Computed values

Calculations on the sodium silver nickel fluoride Na<sub>2</sub>AgNiF<sub>6</sub> (space group P2<sub>1</sub>/c, no. 14) with r2SCAN+U shifted to the HSE06 gap yield a refractive index in the long-wavelength limit of 1.76, a high-frequency dielectric constant ε<sub>∞</sub> of 3.08, a refractive index at 589 nm of 2.37, a Δn (long-wavelength limit) of 0.304, a Δn(589 nm) of 0.921 and a direct absorption edge (α = 1 μm⁻¹) of 2.04 eV.

Calculations on Ba3MnMo2O9 (space group C2) with r2SCAN+U yield a valence band effective density of states N<sub>v</sub> at 300 K of 2e+20 cm⁻³, an energy separation to the next valence band of the same spin of 0.04 eV and an absolute energy difference between the majority- and minority-spin VBMs of 0.48 eV.

Calculations on the aluminum selenide Al<sub>5</sub>Se<sub>8</sub> (space group F-43m, no. 216) (pH: 7) with a Pourbaix diagram (r2SCAN, with tabulated energies of ions and oxides) yield an energy above the Pourbaix hull at pH = 7 and E = 1.23 V of 4.30 eV atom⁻¹ and a fraction of non-O, non-H atoms dissolved or released as gas at pH 7 and 1.23 V of 62 %.

Calculations on N on As's site next to Te on As's site in zinc-blende GaAs (space group F-43m) with DFT-r2SCAN yield a binding energy of the complex for (N<sub>As</sub>–Te<sub>As</sub>)<sup>+1</sup> formed from N<sub>As</sub><sup>0</sup> + Te<sub>As</sub><sup>+1</sup> (positive if bound) of 0.07 eV.